AuHfPtZr in #99 | PET-OMat-S (machine-learned potential) | GH 60.08 GPa | modulus of elasticity (Hill average) 156.3 GPa | elastic stiffness c11 185.5 GPa | elastic stiffness c12 106.8 GPa | elastic stiffness c13 100.4 GPa | elastic stiffness c33 192.1 GPa
Sc2TaCo in Imm2 | PET-OMat-S (machine-learned potential) | GH 48.83 GPa | modulus of elasticity (Hill average) 124.4 GPa | Hill-averaged Poisson ratio 0.274 | polycrystalline longitudinal sound velocity 4.584 km s⁻¹ | shear sound speed (polycrystalline) 2.559 km s⁻¹ | ΘD (elastic) 321.5 K
GaSb₃SnZn in #44 | SevenNet-0 (machine-learned potential) | GH 10.11 GPa | modulus of elasticity (Hill average) 28.02 GPa | Hill-averaged Poisson ratio 0.386 | polycrystalline longitudinal sound velocity 3.189 km s⁻¹ | shear sound speed (polycrystalline) 1.374 km s⁻¹ | ΘD (elastic) 145.6 K
Ag2ZnSiS2Te2 in C2 | PET-OMat-S (machine-learned potential) | GH 16.16 GPa | modulus of elasticity (Hill average) 43.21 GPa | Hill-averaged Poisson ratio 0.337 | polycrystalline longitudinal sound velocity 3.590 km s⁻¹ | shear sound speed (polycrystalline) 1.779 km s⁻¹ | ΘD (elastic) 201.8 K
AgHgInTe₃ in #9 | PET-OMat-S (machine-learned potential) | GH 13.11 GPa | modulus of elasticity (Hill average) 34.77 GPa | highest Γ-point phonon frequency of the simulation cell 159.7 cm⁻¹ | energy relative to the Cm ordering with 71% unlike pairs -1.036 meV/atom | Hill-averaged Poisson ratio 0.326 | polycrystalline longitudinal sound velocity 2.853 km s⁻¹
CSiSn in #44 | PET-OMat-S (machine-learned potential) | GH 47.84 GPa | modulus of elasticity (Hill average) 123.8 GPa | Hill-averaged Poisson ratio 0.294 | calculated Vickers hardness (empirical relation) 7.224 GPa | polycrystalline longitudinal sound velocity 5.707 km s⁻¹ | shear sound speed (polycrystalline) 3.085 km s⁻¹
Mg₂Ni₂Si₃ in #12 | MACE-MPA-0 (machine-learned potential) | GH 48.00 GPa | modulus of elasticity (Hill average) 125.2 GPa | Hill-averaged Poisson ratio 0.304 | polycrystalline longitudinal sound velocity 6.377 km s⁻¹ | shear sound speed (polycrystalline) 3.384 km s⁻¹ | ΘD (elastic) 465.3 K
AlBN2 in Pmn21 | PBEsol | GH 166.6 GPa | modulus of elasticity (Hill average) 411.2 GPa | Hill-averaged Poisson ratio 0.234 | calculated Vickers hardness (empirical relation) 25.15 GPa | polycrystalline longitudinal sound velocity 11.86 km s⁻¹
AcCs₂LaSSe₃ in #6 | PBEsol | GH 18.52 GPa | modulus of elasticity (Hill average) 47.05 GPa | highest Γ-point phonon frequency of the simulation cell 197.2 cm⁻¹ | ΔE_mix vs. P2/m Cs₂AcLaS₄ and P2/m Cs₂AcLaSe₄ 5.086 meV/atom | Hill-averaged Poisson ratio 0.270 | polycrystalline longitudinal sound velocity 3.332 km s⁻¹
S₃Se₂TeZn₆ in #160 | PET-OMat-S (machine-learned potential) | GH 28.20 GPa | modulus of elasticity (Hill average) 72.77 GPa | elastic stiffness c11 97.78 GPa | elastic stiffness c12 40.24 GPa | elastic stiffness c13 32.65 GPa | elastic stiffness c33 113.8 GPa
GePt₆Ta in #123 | PET-MAD-S 1.6 (machine-learned potential) | GH 66.83 GPa | modulus of elasticity (Hill average) 179.1 GPa | elastic stiffness c11 286.0 GPa | elastic stiffness c12 143.4 GPa | elastic stiffness c13 138.4 GPa | elastic stiffness c33 265.4 GPa
Mo₃Pt₂W₃ in #115 | EAM (force field) | GH 34.62 GPa | modulus of elasticity (Hill average) 96.74 GPa | elastic stiffness c11 180.9 GPa | elastic stiffness c12 145.4 GPa | elastic stiffness c13 145.8 GPa | elastic stiffness c33 177.1 GPa
CdPb₂S₃ in #71 | PET-OMat-S (machine-learned potential) | GH 21.35 GPa | modulus of elasticity (Hill average) 56.55 GPa | Hill-averaged Poisson ratio 0.325 | polycrystalline longitudinal sound velocity 3.452 km s⁻¹ | shear sound speed (polycrystalline) 1.760 km s⁻¹ | ΘD (elastic) 200.7 K
CGeSi₈ in #160 | PET-MAD-S 1.6 (machine-learned potential) | GH 58.69 GPa | modulus of elasticity (Hill average) 146.5 GPa | elastic stiffness c11 168.6 GPa | elastic stiffness c12 58.13 GPa | elastic stiffness c13 49.86 GPa | elastic stiffness c33 222.8 GPa
BiCs₂S₄Sb in #156, periodic 3/3 multilayer | PET-OMAD-S (machine-learned potential) | GH 19.45 GPa | modulus of elasticity (Hill average) 49.95 GPa | Hill-averaged Poisson ratio 0.284 | polycrystalline longitudinal sound velocity 3.518 km s⁻¹ | shear sound speed (polycrystalline) 1.933 km s⁻¹ | ΘD (elastic) 209.1 K
wurtzite GaN in P63mc | PET-MAD-S 1.6 (machine-learned potential) | GH 109.4 GPa | modulus of elasticity (Hill average) 275.1 GPa | elastic stiffness c11 348.1 GPa | elastic stiffness c12 126.2 GPa | elastic stiffness c13 91.92 GPa | elastic stiffness c33 381.6 GPa [observed: shear modulus = 118 GPa, Young's modulus = 290 GPa, C11 = 390 GPa (single crystal, 300 K), C12 = 145 GPa (single crystal, 300 K), C13 = 106 GPa (single crystal, 300 K), C33 = 398 GPa (wurtzite, single crystal, bulk)]